First-principles data

β-Mo₂HfO₈, Pm-on-Hf substitution (Pm_{Hf})
functional: r2SCAN with HSE06 band edges
E_ZPL (electron capture, initial charge 0): 3.37 eV
d_FC (electron capture, initial charge state 0): 1.20 eV
avg. phonon energy (e⁻ capture at q = 0): 62 meV
lower limit of the Huang-Rhys parameter for electron capture at q = 0: 19.2
classical electron capture barrier for charge state 0: 0.98 eV
photoluminescence peak energy for radiative recombination of a conduction-band electron with the defect in charge state 0: 2.17 eV

Mg2Ni2In (space group C2/c)
functional: r2SCAN meta-GGA
plasma frequency ω_p: 3.62 eV
rms band velocity at the Fermi level: 4.96 ×10⁵ m/s
resistivity–mean free path product (ρλ): 20.5 ×10⁻¹⁶ Ω m²
ħω_p,min: 2.77 eV
largest principal plasma frequency: 4.30 eV
electrical resistivity times electron mean free path (ρ·λ) for transport along the best axis: 15.4 ×10⁻¹⁶ Ω m²

La-Al-Sn compound La₃Al₂Sn₄ (space group C2/m)
functional: r2SCAN meta-GGA
N_5d(E_F) of La in states/(eV·La atom): 0.64
N_4f(E_F) of La in states/(eV·La atom): 0.13
N_3p(E_F) of Al in states/(eV·Al atom): 0.23
N_5s(E_F) of Sn in states/(eV·Sn atom): 0.067
N_5p(E_F) of Sn in states/(eV·Sn atom): 0.26

pyrochlore Ti₂Y₂O₇ (space group Fd3̄m)
functional: PBE0
calculated band gap E_g: 5.30 eV

BaO(100) on an InPS₄(100) substrate
functional: r2SCAN+rVV10 with HSE06 band edges
valence band offset (BaO relative to InPS₄): 1.48 eV
conduction band offset (BaO relative to InPS₄): 1.24 eV

LaNiCu (space group Pmma)
functional: r2SCAN meta-GGA
worst-axis resistivity scaling figure of merit ρ_0 × λ: 22.0 ×10⁻¹⁶ Ω m²

niobium vanadium oxide (NbV₃O₁₀) (space group P4̄m2)
functional: HSE06 hybrid DFT
calculated direct gap E_g^dir: 2.61 eV
calculated energy gap including spin-orbit interaction: 2.61 eV

molybdenum germanide (Mo₅Ge₃) (space group P6₃/mcm)
functional: rev-vdW-DF2
net spin moment: 0.00 μB/atom

Hg₃Bi₂S₂Cl₈ (space group C2/m)
functional: r2SCAN+D4
unit-cell edge length a: 13.042 Å
b: 7.442 Å
unit cell dimension c: 9.318 Å
β: 117.16 deg
experimental value: a = 12.938, b = 7.383, c = 9.261 Å (on the paper's own axes)

Sc-Zr-In compound Sc₃Zr₃In₂ (space group Pmmm)
functional: r2SCAN meta-GGA
In 5p orbital occupancy per atom: 2.7
In 5p-band center vs. E_F (occupied states): -2.18 eV

copper uranium iodide (CuUI₆) (space group C2)
functional: r2SCAN+rVV10
ΔE_hull: 0.0 meV/atom
cohesive energy: 3.10 eV/atom
ρ_calc: 5.66 g/cc
energy of formation including the spin-orbit interaction: -0.755 eV/atom

scandium silver arsenide (ScAg₅As) (space group P4/mmm), biaxially strained by +2% in the (001) plane, cell otherwise fixed
functional: HSE06 hybrid DFT
calculated band gap E_g: 0.00 eV

CoLaPoO₆ (space group P312), (0001)-plane biaxial strain: +3%
functional: r2SCAN meta-GGA
strain energy per atom: 19.49 meV/atom
avg. in-plane stress (+ = tension): 7.512 GPa

ScY₂N₂Cl (space group P6₃/mmc)
functional: r2SCAN meta-GGA
calculated band gap E_g: 0.00 eV

InCdSbS (space group R3m)
functional: DFT (PBEsol)
remark: without LO-TO splitting
highest optical phonon frequency at Γ: 266 cm⁻¹

PrScO₃(001) on a BaSnO₃(110) substrate
functional: r2SCAN+rVV10 with HSE06 band edges
remark: 4f levels left out
valence band offset (PrScO₃ relative to BaSnO₃): 0.481 eV
conduction band offset (PrScO₃ relative to BaSnO₃): 3.96 eV

Ti₇SiN₈ (space group Fm3̄m)
functional: r2SCAN meta-GGA
calculated band gap E_g: 0.00 eV

Ca-In-Ga compound Ca₂In₈Ga (space group P4/mmm)
functional: r2SCAN meta-GGA
R(450 nm): 78 %
R(550 nm): 76 %
R(633 nm): 79 %
R(650 nm): 79 %

F-43m CdS(110) on I-42d CuInSe2(110)
functional: r2SCAN+rVV10 with dielectric-dependent hybrid r2SCAN band edges
valence band offset (CdS relative to CuInSe₂): -1.42 eV
experimental value: the interface of CdS with CuInSe2: valence band offset = 0.8 eV (CuInSe2's edge is the higher, polycrystal, Cu-poor CuInSe2 film surface, chemical bath deposited CdS with S/Se intermixing, photoelectron spectroscopy)

calcium tin oxide (Ca₂SnO₄) (space group Pbam), O self-interstitial (Oᵢ)
functional: r2SCAN meta-GGA
binding energy of a single interstitial O atom: -0.72 eV
excess volume of the cell with one added O atom over the pristine cell: 8.5 Å³
O-induced change in net cell magnetic moment (one atom added): 0.00 μB

TlBS₂ (space group R3̄m)
functional: r2SCAN+rVV10
bulk modulus B: 29 GPa

strontium calcium selenide (SrCa₂Se₃) (space group P3̄m1), F-on-Se substitution (F_{Se}), 2d position, fractional coordinates 1/3, 2/3, 0.82, growth conditions that best promote this defect
functional: r2SCAN+rVV10 with HSE06 band edges
defect formation energy at mid-gap: -0.12 eV

Zn₂Sr₂AsP₂ (space group C2/m)
functional: r2SCAN meta-GGA
B/G: 1.45
speed of longitudinal sound waves: 4.95 km/s
shear wave velocity: 2.97 km/s
Debye-averaged speed of sound: 3.28 km/s
Debye temperature T_D: 345 K
minimum lattice contribution to the thermal conductivity: 0.76 W/(m·K)

Sn₃GeTe₄ (space group R3m), hole carriers
functional: r2SCAN with spin–orbit coupling
remark: The undoped crystal's own electrons and holes change the coefficient by 10 μV/K or more up to 10¹⁸ per cm³ at 300 K, up to 10¹⁹ at 600 K and up to 10¹⁹ at 900 K, and the second set's often at heavier doping and lower temperature too. Those values hang on the gap, and on giving electrons and holes the same relaxation time. r2SCAN usually makes a gap too narrow. HSE06 gives these bands a gap of 0.17 eV
(S²σ/τ)_max at room temperature: 23 ×10¹⁰ W/(m K² s)
(S²σ/τ)_max at T = 600 K: 58 ×10¹⁰ W/(m K² s)
(S²σ/τ)_max at T = 900 K: 92 ×10¹⁰ W/(m K² s)

barium silicide (Ba₂Si) (space group Fm3̄m)
functional: r2SCAN meta-GGA
remark: may be too low, without LO-TO splitting
maximum phonon frequency: 209 cm⁻¹

Ba₅O₁₄P₃ (space group P6₃/m)
functional: r2SCAN meta-GGA
shortest O–O distance: 1.32 Å
NN P–O separation: 1.55 Å
NN Ba–O separation: 2.64 Å

SnGeSb₂Te₅ (space group R3m)
functional: rVV10
min. optical phonon freq. at Γ (imag. as negative): 23.27 cm⁻¹

P₂Te₂O₉ (space group Cc), N-on-O substitution (N_{O}), on the 4a site, fractional coordinates 0.48, 0.11, 0.39
functional: r2SCAN with HSE06 band edges
E_ZPL (electron capture, initial charge 0): 3.27 eV
d_FC (electron capture, initial charge state 0): 1.41 eV
avg. phonon energy (e⁻ capture at q = 0): 57 meV
lower limit of the Huang-Rhys parameter for electron capture at q = 0: 24.6
classical electron capture barrier for charge state 0: 0.61 eV
photoluminescence peak energy for radiative recombination of a conduction-band electron with the defect in charge state 0: 1.86 eV

NiAlSn (space group F-43m)
functional: r2SCAN meta-GGA
density of states within about 0.2 eV of the Fermi energy: 0.323 states/eV per atom
mean Fermi speed: 9.943 10⁵ m/s
arithmetic mean of the Voigt and Reuss shear moduli: 56.87 GPa
Young's modulus (Voigt–Reuss–Hill average): 146.9 GPa
C11: 192.6 GPa
C12: 80.12 GPa

cadmium platinum gallium germanide (Cd₃PtGa₃Ge₂) (space group P6̄2m)
functional: r2SCAN meta-GGA
unit-cell edge length a: 6.980 Å
unit cell dimension c: 4.070 Å
ρ_calc: 8.577 g/cc
average nearest-neighbour interatomic distance: 2.703 Å
shortest bond length from Ga to its first coordination sphere: 2.663 Å
maximum distance from Ga to its first-shell neighbors: 3.216 Å

OsBr₂F₂ (space group Cmmm)
functional: r2SCAN+rVV10
energy separation to the next valence band of the same spin: 0.07 eV

Cs2NaVH6 (space group P-3m1)
functional: r2SCAN meta-GGA
Bader volume averaged over Cs sites: 42.1 Å³
Bader volume averaged over Na sites: 10.2 Å³
Bader volume averaged over V sites: 11.2 Å³
Bader volume averaged over H sites: 15.5 Å³